Calculated properties

a-Ti0.83Si0.17O2 | r²SCAN with HSE06's shift (remark: a learned potential made the glass) | theoretical Tauc gap energy E_T: 4.103 eV | n at 633 nm: 2.222
alpha-hafnium oxyphosphate | DFT-r2SCAN | Pugh's ductility index (B/G): 1.67 | longitudinal speed of sound: 5.49 km s⁻¹ | S-wave velocity V_S: 3.17 km s⁻¹ | mean acoustic wave velocity: 3.51 km s⁻¹ | Θ_D: 444 K | minimum lattice thermal conductivity: 1.2 W m-1 K-1
Y2ZnNiO6 [R-3] | r²SCAN+U | Pugh's ductility index (B/G): 2.99 | longitudinal speed of sound: 6.31 km s⁻¹ | S-wave velocity V_S: 3.03 km s⁻¹ | mean acoustic wave velocity: 3.41 km s⁻¹ | Θ_D: 461 K | minimum lattice thermal conductivity: 1.4 W m-1 K-1
I-42d SiO2(100) on Fm-3m Cs2PtCl6(110) | r²SCAN+rVV10 | shortest interfacial contact distance: 2.17 Å
Cs2LiTlF6 [#225] | DFT-r2SCAN | convex hull distance ΔE_hull: 19 meV/atom | cohesive energy E_c: 3.71 eV atom⁻¹ | density: 5.83 g cm⁻³ | spin-orbit-corrected formation energy per atom: -2.666 eV atom⁻¹
rock-salt InP [Fm-3m] | DFT-r2SCAN | DOS near E_F (about ±0.2 eV): 0.507 states/eV per atom | average band velocity magnitude at E_F: 6.991 10⁵ m/s
Ba2Zn [#139] | phonons alone in r²SCAN, at 300 K (remark: relaxed again to a volume 9% larger than its try's) | electron mean free path λ at room temperature (r2SCAN, with any SOC correction): 4.5 nm | r2SCAN electron-phonon resistivity at room temperature, SOC-corrected where applicable: 45.17 micro-ohm cm
TlCuThSe3 [#63], magnesium on the copper site (Mg_Cu), in the growth that favours it most | r²SCAN+rVV10 with HSE06 band edges (remark: further charges may be stable) | formation energy E_f of the defect with charge +1 for a Fermi level at the top of the valence band: -0.19 eV | formation energy E_f of the defect with charge 0 for a Fermi level at the top of the valence band: 1.83 eV
m-hafnium(IV) oxide, aluminum–silicon defect pair (Al_Hf–Si_Hf) | DFT-HSE06 (remark: some electrons of Al_Hf–Si_Hf(-3) may be the host's own; some electrons of Si_Hf(-2) may be the host's own) | binding energy of the complex ((Al_Hf–Si_Hf)^-3 formed from Al_Hf^-1 + Si_Hf^-2, > 0 is attractive): 0.05 eV
YMnGe3 [#194] | DFT-r2SCAN | Y-site V_zz: 0.69 ×10²¹ V/m² | EFG asymmetry parameter η at the Y site: 0.00 | Mn-site V_zz: -2.70 ×10²¹ V/m² | EFG asymmetry parameter η at the Mn site: 0.00 | unsigned quadrupole coupling constant (QCC) of Mn: 21.5 MHz | highest ν_NQR(Mn): 6.46 MHz
Mg3Hg2Se5 [I-4m2] | r²SCAN+rVV10 | electron effective mass in the ab plane: 0.15 m_0 | effective mass of electrons along the crystallographic c axis: 0.20 m_0
SnTe(100) [Fm-3m]/InSb(100) [F-43m], fit 2 | r²SCAN+rVV10 with HSE06 band edges | valence band step from the substrate to the film: 0.220 eV | conduction band step from the substrate to the film: 0.386 eV
Rh2Ge3 [C2/m] | DFT-r2SCAN | imaginary part of the interband dielectric function at 0.5 eV: 41 | imaginary part of the interband dielectric function at 0.75 eV: 31 | imaginary part of the interband dielectric function at 1 eV: 20 | imaginary part of the interband dielectric function at 1.25 eV: 17 | imaginary part of the interband dielectric function at 1.5 eV: 16 | imaginary part of the interband dielectric function at 2 eV: 22
a-Hf0.56Ta0.34Ba0.1O2.07 | r²SCAN+rVV10 (remark: a learned potential made the glass) | phonon heat capacity C_v(500 K) in the harmonic approximation: 0.327 kJ/(kg K) | phonon heat capacity C_v(600 K) in the harmonic approximation: 0.338 kJ/(kg K)
Ca2Co2B2P4O16(OH)2·4H2O [#2] | r²SCAN+U | electron effective mass for density of states calculations: 19 m_0 | N_c at room temperature: 2.1e+21 cm^-3 | CB1–CB2 separation within the CBM spin channel: 0.02 eV | energy separation to the opposite-spin conduction band minimum: 1.38 eV | m_h* (DOS): 15 m_0 | effective valence band density of states (300 K): 1.5e+21 cm^-3
Li2AgUBr8 [#2] | r²SCAN+U | average volume per atom: 32.0 Å³/atom
C24H28O11S2 [C2] | r²SCAN+rVV10 | conduction-band effective mass: 6.80 m_0
Ti5Si4 [#62] | DFT-r2SCAN | formation energy: -0.81 eV atom⁻¹ [observed: Ti5Si4 (P41212): formation enthalpy = -683 kJ/mol (mass spectrometry)]
Cu2MgSiSe2S2 [#5] | r²SCAN with spin–orbit coupling | intrinsic thermopower at 900 K: -668 uV/K
Ti6Mn9Ga2Si [#164], double counting: fixed, bands: r2scan, kelvin: 600 | r²SCAN+DMFT at 600 K with a fixed double counting, paramagnetic | paramagnetic DMFT band gap: 0.0 eV
Cs2(N3)Br [#127] | r²SCAN+rVV10 | Cs-site V_zz: -0.46 ×10²¹ V/m² | EFG asymmetry parameter η at the Cs site: 0.00 | unsigned quadrupole coupling constant (QCC) of Cs: 0.038 MHz | highest ν_NQR(Cs): 0.008 MHz | Br-site V_zz: 0.59 ×10²¹ V/m² | EFG asymmetry parameter η at the Br site: 0.15
KTcCl3 [#15] | r²SCAN and r²SCAN+rVV10 | maximum polar-mode LO frequency ω_LO: 401 cm-1
LaCuI [#164] | r²SCAN+rVV10 | real part of the relative permittivity at 633 nm: 1.1 | dielectric loss factor ε″ at 633 nm wavelength: 3.5
Nb3SeI4Br3 [#156] | r²SCAN+rVV10 shifted to the HSE06 gap | n(E ⊥ c) at 589 nm: 3.08 | index of refraction for c-polarized light (589 nm): 3.42